First-principles data

Ti2 W1 (space group No. 139), -1.5% isotropic strain within the (001) plane by PBEsol → theoretical bandgap energy 0.00 eV
Be4 C1 N8 Si3 (space group No. 5), uniaxial strain ∥ [001]: -1.2% by PBEsol → theoretical bandgap energy 3.48 eV
Hf(S0.872O0.128)2 (space group No. 164), random-alloy phase by HSE06 → theoretical bandgap energy 2.15 eV
Ba2 S4 Sr1 Zn1 (space group No. 65) by evGW0@r²SCAN → theoretical bandgap energy 2.72 eV
Ni1 Sb1 Zr2 (space group No. 38) by HSE06 → theoretical bandgap energy 0.00 eV
P4S9 (tetraphosphorus nonasulfide) (space group No. 14), uniaxial strain ∥ [100]: -2% by DD-r²SCANH → theoretical bandgap energy 4.11 eV
Bi4Se3S3 (space group Pmc21) by r²SCAN+D4 → theoretical bandgap energy 1.43 eV
Hf2 S3 Se3 (space group No. 6) by G0W0 with spin-orbit coupling → theoretical bandgap energy 1.56 eV
Ba1 Se7 Tl4 (space group No. 31) by HSE06 → theoretical bandgap energy 0.99 eV
As1 Cu2 Se2 Te1 (space group No. 36) by HSE06 → theoretical bandgap energy 0.00 eV
B2 Mg3 O8 Pd1 (space group No. 12) by HSE06 → theoretical bandgap energy 2.93 eV
As1 In3 N1 Sb1 (space group No. 8), ordering with Cm symmetry, 56% of pairs unlike by PBEsol → theoretical bandgap energy 0.00 eV
Hf1 O5 Se1 Zr1 (space group No. 6) by HSE06+D3(BJ) → theoretical bandgap energy 1.97 eV
RaPu(PO4)2 (space group C2/c) by HSE06 → theoretical bandgap energy 3.26 eV
Hf1 N4 Si1 Zr1 (space group No. 74) by r2SCAN → theoretical bandgap energy 0.00 eV
Tl2CrO4 (thallium chromate) (space group No. 62) by HSE06 → theoretical bandgap energy 3.30 eV
Al4 Ba1 Ga3 (space group No. 123) by HSE06 → theoretical bandgap energy 0.00 eV
As1 Ge2 P1 Ru4 Y2 (space group No. 38) by PBEsol+SOC → theoretical bandgap energy 0.00 eV
Fe3CoNi8 (space group Cmmm), +0.5% biaxial strain in the (001) plane by HSE06 → theoretical bandgap energy 0.00 eV
Ce4 O4 Se4 Ti1 (space group No. 12) by HSE06 → theoretical bandgap energy 0.79 eV
Cu0.333Ag2.667PSe4 (space group Pmn21), random alloy by HSE06 → theoretical bandgap energy 1.44 eV
Au1 In1 Te3 Zr1, (010) surface slab, roughly 8 angstroms thick, using the ordered phase's crystallographic axes, outermost indium atoms replaced by thallium by HSE12s → theoretical bandgap energy 0.00 eV
delafossite silver aluminate (space group No. 166) by HSE06 → theoretical bandgap energy 2.83 eV; vs experimental value: band gap 3.2 eV (3-layer polytype, powder, diffuse reflectance)
Co1 Ni1 Pt1 Ru3 (space group No. 99), cell parameters taken from Fe3CoPtNi by PBEsol → theoretical bandgap energy 0.00 eV
C12H14BiBr5N2 (space group No. 4) by HSE06 → theoretical bandgap energy 2.27 eV
Cu1 Hf1 Mo1 Ti1 (space group No. 99), (110) slab, 6.9 Å thick film by mTASK → theoretical bandgap energy 0.00 eV
SbAs (antimony arsenide) (space group No. 166) by HSE06 → theoretical bandgap energy 0.00 eV; vs experimental value: SbAs (R3m): band gap 0 eV (metallic, no gap)
Hf5 In2 Rh8 Ti1 (space group No. 10), +2.4% isotropic strain within the (100) plane by HSE06 → theoretical bandgap energy 0.00 eV
PdGeTeS2 (space group C2/m) by HSE06 → theoretical bandgap energy 1.70 eV
VP2 (vanadium diphosphide) (space group No. 140) by r2SCAN → theoretical bandgap energy 0.00 eV
As3 Ga2 In4 P3 (space group No. 156), external pressure of 3 GPa by evGW0@r²SCAN → theoretical bandgap energy 1.07 eV
Al6 Ca3 Pt5 (space group No. 59) by r2SCAN → theoretical bandgap energy 0.00 eV